Calculated properties

With r2SCAN+U, we obtain for orthorhombic sodium neptunium oxide Na3NpO4 (No. 69) an energy above hull (E_hull) of 0.0 meV per atom and a ρ of 5.80 g/cc.
Experiment gives MgZn2O3 (alloy, P63mc) a band gap of 3.99 eV (film, optical transmission). Calculations on a trigonal magnesium zinc oxide MgZn2O3(10-10) slab (No. 164) (7.8 Å film) with DFT-LDA yield a theoretical lowest direct bandgap of 0.916 eV.